Task: estimate the r2SCAN meta-GGA result for orthorhombic SnCoLu (Pnma).
Answer: largest atomic magnetic moment 1.50 μB, μ_0M_s 0.00 T, absolute spin polarisation at the Fermi level 0.0 % and magnetic energy difference ΔE = E_other − E_FM (lowest-energy other order) -62 meV per magnetic atom

Q: What does r2SCAN meta-GGA give for Tl2Cu2O3 (C2/m) (remark: the magnetic order is undecided)?
A: The largest atomic magnetic moment is 0.31 μB, the μ_0M_s is 0.09 T, the absolute spin polarisation at the Fermi level is 16 % and the magnetic energy difference ΔE = E_other − E_FM (lowest-energy other order) is 3 meV per magnetic atom.

Task: estimate the r2SCAN meta-GGA result for hexagonal Co3Ti2Si (P63/mmc).
Answer: largest atomic magnetic moment 0.10 μB, μ_0M_s 0.02 T, absolute spin polarisation at the Fermi level 10 % and magnetic energy difference ΔE = E_other − E_FM (lowest-energy other order) 0.0 meV per magnetic atom

Task: estimate the r2SCAN meta-GGA result for orthorhombic CuNaF4 (Cmc21).
Answer: largest atomic magnetic moment 1.12 μB, μ_0M_s 0.00 T and magnetic energy difference ΔE = E_other − E_FM (lowest-energy other order) -230 meV per magnetic atom

When MnCeGe (P4/nmm) is measured, the ordered moment is 3.15 μB (for Mn, 2 K, neutron powder diffraction).
Task: estimate the r2SCAN meta-GGA result for tetragonal MnCeGe (P4/nmm).
Answer: largest atomic magnetic moment 3.80 μB, μ_0M_s 0.00 T, absolute spin polarisation at the Fermi level 0.0 % and magnetic energy difference ΔE = E_other − E_FM (lowest-energy other order) -121 meV per magnetic atom

Task: estimate the r2SCAN meta-GGA result for orthorhombic AlAgRbF6 (Imma).
Answer: largest atomic magnetic moment 0.53 μB, μ_0M_s 0.00 T and magnetic energy difference ΔE = E_other − E_FM (lowest-energy other order) -133 meV per magnetic atom

Task: estimate the r2SCAN+U result for orthorhombic VThO3 (Pnma).
Answer: largest atomic magnetic moment 2.08 μB, μ_0M_s 0.00 T and magnetic energy difference ΔE = E_other − E_FM (lowest-energy other order) -43 meV per magnetic atom

Task: estimate the r2SCAN meta-GGA result for Fe8Rh3Al (Imm2).
Answer: largest atomic magnetic moment 3.17 μB, μ_0M_s 1.91 T, absolute spin polarisation at the Fermi level 31 % and magnetic energy difference ΔE = E_other − E_FM (lowest-energy other order) 100 meV per magnetic atom

Q: What does r2SCAN+U give for Y2Cr2O7 (I41/a)?
A: The largest atomic magnetic moment is 1.76 μB and the μ_0M_s is 0.38 T.

Q: What does r2SCAN meta-GGA give for Sc2CrBe3 (P63/mmc)?
A: The largest atomic magnetic moment is 2.83 μB, the μ_0M_s is 0.00 T, the absolute spin polarisation at the Fermi level is 0.0 % and the magnetic energy difference ΔE = E_other − E_FM (lowest-energy other order) is -69 meV per magnetic atom.

Task: estimate the r2SCAN meta-GGA result for tetragonal ZnFe (P4/mmm).
Answer: largest atomic magnetic moment 2.73 μB, μ_0M_s 1.18 T, absolute spin polarisation at the Fermi level 38 % and magnetic energy difference ΔE = E_other − E_FM (lowest-energy other order) 49 meV per magnetic atom

When Fe2Sc (P63/mmc) is measured, the net moment is 0.967 μB/atom (at 4.2 K, by magnetometry).
Q: What does r2SCAN meta-GGA give for tetragonal Fe2Sc (I4/mmm)?
A: The largest atomic magnetic moment is 2.89 μB, the μ_0M_s is 1.30 T, the absolute spin polarisation at the Fermi level is 15 % and the magnetic energy difference ΔE = E_other − E_FM (lowest-energy other order) is 12 meV per magnetic atom.

Q: What does r2SCAN meta-GGA give for rhombohedral Co4MgGe3 (R3)?
A: The largest atomic magnetic moment is 0.74 μB, the μ_0M_s is 0.28 T, the absolute spin polarisation at the Fermi level is 54 % and the magnetic energy difference ΔE = E_other − E_FM (lowest-energy other order) is 60.4 meV per magnetic atom.

Task: estimate the r2SCAN meta-GGA result for tetragonal CuPaPO (P4/nmm).
Answer: largest atomic magnetic moment 0.62 μB, μ_0M_s 0.17 T, absolute spin polarisation at the Fermi level 78 % and magnetic energy difference ΔE = E_other − E_FM (lowest-energy other order) 25 meV per magnetic atom

Task: estimate the DFT (PBE) result for cubic Mn2KF6 (Fm-3m).
Answer: largest atomic magnetic moment 3.77 μB, μ_0M_s 0.79 T, absolute spin polarisation at the Fermi level 100 % and magnetic energy difference ΔE = E_other − E_FM (lowest-energy other order) 16 meV per magnetic atom

When MnScO3 (P63cm) is measured, the ordered moment is 4 μB (hexagonal YMnO3 type, for Mn, approximate, neutron diffraction).
Q: What does r2SCAN meta-GGA give for MnScO3 (P63cm)?
A: The largest atomic magnetic moment is 3.13 μB.